Simulation summary

- Lu4ReTe2 (space group R-3m): r2SCAN+rVV10 volume 26 Å³ per atom
- La3Re2N7 (lanthanum rhenium nitride) (space group Cmmm): r2SCAN meta-GGA theoretical band gap 0.0 eV
- Ba-Tl-Pb compound BaTlPb2 (space group P4/mmm): r2SCAN meta-GGA density 9.42 g/cm³, energy above competing phases 73 meV/atom, cohesive energy 2.85 eV/atom, states at Fermi level 0.63 per eV per atom
- lithium hexafluoroaurate (space group R-3): r2SCAN+rVV10 density 5.69 g/cm³, energy above competing phases -128 meV/atom, cohesive energy 3.01 eV/atom
- Y4PdBr5 (yttrium palladium bromide) (space group C2/m): optB86b-vdW net moment 0.0 μB per atom
- MgZnSi (magnesium zinc silicide) (space group P63mc): r2SCAN meta-GGA volume 17 Å³ per atom
- ordered CuSe0.5S0.5 (space group P3m1): isotropic Eliashberg theory in PBEsol superconducting temperature by isotropic Eliashberg theory 1.6 K
- CsScBr3 (cesium scandium bromide) (space group P63/mmc): r2SCAN+rVV10 largest atomic moment 0.35 μB, magnetisation 0.00 T, lead of parallel spins over the best other order -6 meV per magnetic atom
- KCdLuH6 (potassium cadmium lutetium hydride) (space group P3m1): DFT (PBEsol) density 5.783 g/cm³, mean distance to the nearest neighbour 2.043 Å, lattice constant a 5.321 Å, lattice constant c 3.894 Å, mean distance from the Cd site to its 6 nearest neighbours 1.985 Å
- Li2MgIrSi (lithium magnesium iridium silicide) (space group R3m): DFT (PBE) density 5.97 g/cm³, cohesive energy 3.78 eV/atom, states at Fermi level 0.17 per eV per atom
- orthorhombic tridymite (silicon dioxide) (space group C2221), (110) surface, 4.3-Å-thick slab: PBEsol+D3(BJ) (remark: doubtful: it includes the strain energy of another functional's geometry) surface energy 0.7 J/m² [expt.: SiO2 (phase not stated): mean surface energy 0.287 J/m² (surface free energy in vacuo)]
- NdAgTi2O6 (neodymium silver titanium oxide) (space group R32): r2SCAN meta-GGA electronic permittivity 6.61, lowest optical vibration -107 cm⁻¹, highest vibration at Γ, with the longitudinal shift 816 cm⁻¹, largest principal refractive index 2.59, largest principal Born charge of Ti 7.16 e
- B1 hafnium mononitride, under 5 GPa pressure: r2SCAN meta-GGA density of states within about 0.2 eV of the Fermi level 0.292 states/eV per atom, mean Fermi velocity 11.34 10⁵ m/s, Drude plasma energy (mean over directions) 9.472 eV, resistivity times mean free path, ρλ (mean over directions) 6.506 10⁻¹⁶ Ω m² [expt.: HfN (Fm-3m): plasma energy 7.3 eV (film, 295 K, Drude-Lorentz fit to published optical spectra)]
- CsCl-type RhIn (space group Pm-3m): DFT (PBE) density of states within about 0.2 eV of the Fermi level 0.575 states/eV per atom, mean Fermi velocity 3.765 10⁵ m/s
- iron iodate (space group P63): r2SCAN meta-GGA theoretical least direct gap 2.05 eV
- SrHgO2 (strontium mercury oxide) (space group P63/mmc): DFT (PBE) net moment 0.0 μB per atom
- LuCu2Si2 (lutetium copper silicide) (space group I4/mmm): DFT (PBE) density of states within about 0.2 eV of the Fermi level 0.207 states/eV per atom
- GaAlPSb (space group Pmm2): DFT (PBEsol) lattice constant a 4.090 Å, lattice constant b 4.093 Å, lattice constant c 5.801 Å, density 4.265 g/cm³, mean distance to the nearest neighbour 2.462 Å, shortest distance from Sb to its first shell of neighbours 2.595 Å
- NaPt2Si2 (sodium platinum silicide) (space group P4/nmm), spin polarization neglected: DFT (PBE) volume 17 Å³ per atom
- Re-Fe compound Re3Fe (space group P63/mmc), transition: Curie: PBE force theorem Curie-Weiss temperature by the force theorem 406 K, magnon bandwidth by the force theorem 235 meV, spin-wave stiffness by the force theorem 276 meV Å²
- Cs2PdSe2 (cesium palladium selenide) (space group Immm): r2SCAN+rVV10 density 5.55 g/cm³, energy above competing phases -35 meV/atom, cohesive energy 3.36 eV/atom
- orthorhombic GeS (space group Pnma), sheet, 3 layers: DFT-LDA cleavage energy 0.5 J/m²
- ordered Ta0.5Nb0.5C (space group P-6m2): DFT (PBEsol) lowest optical phonon at the zone centre (negative if imaginary) 214.1 cm⁻¹
- LuSeCl (space group Pmmn): G0W0 from r2SCAN least direct gap by G0W0 from r2SCAN 3.95 eV, excess of the least direct gap over the band gap by G0W0 from r2SCAN 0.09 eV
- TaBaO3Br (space group Cmc21): r2SCAN meta-GGA density 6.40 g/cm³, cohesive energy 6.27 eV/atom
- Sr3HfCu2Sb4 (strontium hafnium copper antimonide) (space group I-42d): r2SCAN meta-GGA net moment 0.0 μB per atom
- Tb5Al4C6H2 (space group R3m): r2SCAN meta-GGA energy of formation -0.5 eV per atom
- B1 titanium monocarbide, +1.6% biaxial strain parallel to (001), zero out-of-plane strain: optB88-vdW resistivity times mean free path, ρλ (along c) 25.63 10⁻¹⁶ Ω m²
- TiH2Se3 (space group P21): r2SCAN+D4 density 3.65 g/cm³, energy above competing phases 48 meV/atom, states at Fermi level 0.06 per eV per atom
- cubic lithium antimonide, -0.8% axial strain in the [110] direction: DFT (PBEsol) density 3.480 g/cm³, mean distance to the nearest neighbour 2.801 Å, shortest distance from Sb to its first shell of neighbours 2.801 Å, longest distance from Sb to its first shell of neighbours 2.811 Å, mean transverse strain 0.156 % [expt.: unstrained Li3Sb (β, Fm-3m): density 3.29 g/cm³]
- Rb5Au3O2 (space group Pbam): DFT (PBE) density 5.49 g/cm³, energy above competing phases -7 meV/atom, cohesive energy 2.65 eV/atom
- MgInGaSe4 (magnesium indium gallium selenide) (space group I-4): r2SCAN+rVV10 volume 26 Å³ per atom